{"compound": "BaTeS₃", "space_group": "P2₁/m", "method": "r2SCAN with independent particles and HSE06's gap", "independent-particle electronic dielectric constant": 5.60, "polarization-dependent absorption edge shift [eV]": 0.34, "theoretical maximum solar cell efficiency for a film 500 nm thick [%]": 5.4, "α at λ = 589 nm [per μm]": 0.00}
{"compound": "YAgCd intermetallic", "space_group": "P6̄2m", "method": "DFT-PBEsol", "B_0 [GPa]": 78}
{"compound": "CaMg₂Bi₂ intermetallic", "space_group": "P3̄m1", "system": "-1.5% axial strain in the [112̄0] direction", "method": "DFT-PBEsol", "cell volume per atom [A^3/atom]": 29.3, "experiment": "unstrained CaMg2Bi2 (P-3m1): volume 29.57 Å³/atom (173 K, diffraction)"}
{"compound": "body-centered cubic Ta", "method": "DFT-PBEsol", "cell volume per atom [A^3/atom]": 17.7, "experiment": "volume 18.06 Å³/atom (diffraction)"}
{"compound": "strontium gold oxide SrAuO₂", "space_group": "P4/mmm", "method": "r2SCAN+rVV10, for the best-conducting or the mean polarisation", "photon energy at which the interband ε_2 reaches 1 for the best-conducting or the mean polarization [eV]": 2.39, "energy of the first plasmon for the polarisation of highest conductivity or averaged over polarisations [eV]": 2.28}
{"compound": "strontium lead iron oxide Sr₄PbFe₃O₁₂", "space_group": "Im3̄", "method": "DFT-PBE", "formation energy per atom [eV/atom]": -1.84}
{"compound": "Li2P2S6", "space_group": "C2/m", "method": "r2SCAN, of the electrons alone, at long wavelengths", "n_max − n_min": 0.321, "refractive index (RI)": 2.212}
{"compound": "Ba₃Co₂Si₂F₄", "space_group": "I4/mmm", "method": "DFT-r2SCAN", "computed band gap [eV]": 0.00}
{"compound": "RbFe(SeO₄)₂", "space_group": "C2/m", "method": "DFT-r2SCAN", "highest magnetic moment on any atom [μ_B]": 3.93, "magnetization [T]": 0.00, "energy advantage of parallel spin alignment over the best alternative arrangement [meV per magnetic atom]": -12}
{"compound": "SnPtS2Te2", "space_group": "P2/m", "system": "+0.75% biaxial strain in the (001) plane", "method": "PET-OMAD-S (machine-learned potential)", "cell volume per atom [A^3/atom]": 23.8}
{"compound": "sodium iron sulfide NaFeS₂", "space_group": "I4̄2d", "method": "r2SCAN linear response, mean field", "mean-field Néel temperature T_N from linear-response theory [K]": 1559}
{"compound": "lanthanum lutetium yttrium oxide LaLuY₂O₆", "space_group": "Pm", "system": "uniaxially strained by -3% along [010], zero transverse strain", "method": "LAK", "remark": "doubtful", "direction-averaged hole mass m_h (harmonic mean) [m₀]": 1.208}
{"compound": "AlB2-type YB₂", "method": "DFT-PBEsol", "cell volume per atom [A^3/atom]": 11.8, "experiment": "volume 11.98 Å³/atom (diffraction)"}
{"compound": "Sr₄SiI₄", "space_group": "C2/m", "method": "DFT-r2SCAN", "magnetization M [μ_B/atom]": 0.00}
{"compound": "PrMg2PdSn", "space_group": "I4/mmm", "method": "anisotropic Eliashberg theory in PBEsol", "T_c (aniso. Eliashberg) [K]": 0.0}
{"compound": "A15 Zr₃Sn", "space_group": "Pm3̄n", "method": "DFT-PBEsol", "formation energy per atom [eV/atom]": -0.43}
{"compound": "spinel Ni₃O₄", "method": "r2SCAN+U", "highest magnetic moment on any atom [μ_B]": 1.85, "magnetization [T]": 0.00, "magnitude of the spin polarisation of the Fermi-level density of states [%]": 100}
{"compound": "barium nitride Ba₂N", "space_group": "R3̄m", "method": "DFT-r2SCAN", "cell volume per atom [A^3/atom]": 35.6, "experiment": "volume 35.03 Å³/atom (293 K, diffraction)"}
{"compound": "In6Se5S", "space_group": "Cm", "system": "sheet, 1 layer", "method": "PET-OMat-S+D3(BJ) (machine-learned potential)", "cleavage energy [J m-2]": 0.31}
{"compound": "NiGa₂ intermetallic", "space_group": "P3̄m1", "method": "DFT-PBEsol", "remark": "doubtful: the cell is unstable against strain in DFT", "stiffness matrix element C11 [GPa]": 124.0, "stiffness matrix element C12 [GPa]": 114.7, "stiffness matrix element C13 [GPa]": 72.81, "stiffness matrix element C33 [GPa]": 244.5, "stiffness matrix element C44 [GPa]": 6.02}
{"compound": "copper oxide Cu₂O", "space_group": "Pn3̄m", "system": "P = 10 GPa", "method": "rigid-ion Morse (force field)", "cell volume per atom [A^3/atom]": 12.1, "experiment": "Cu2O (Pn-3m) at ambient pressure: volume 12.96 Å³/atom (diffraction)"}
{"compound": "monteponite (CdO)", "system": "(001) face, 11.9-Å-thick slab", "method": "DFT-PBE", "remark": "doubtful", "density of states within about 0.2 eV of the Fermi energy [states/eV per atom]": 0.061}
{"compound": "InGaAl2O6", "space_group": "R3", "method": "HSE06@PBE", "computed largest energy gap near the Fermi level [eV]": 4.486, "computed HOMO-LUMO gap [eV]": 4.486}
{"compound": "MgCo₃Rh₄ intermetallic", "space_group": "Im3̄m", "method": "DFT-r2SCAN", "highest magnetic moment on any atom [μ_B]": 2.35, "magnetization [T]": 1.12, "magnitude of the spin polarisation of the Fermi-level density of states [%]": 73, "energy advantage of parallel spin alignment over the best alternative arrangement [meV per magnetic atom]": 173}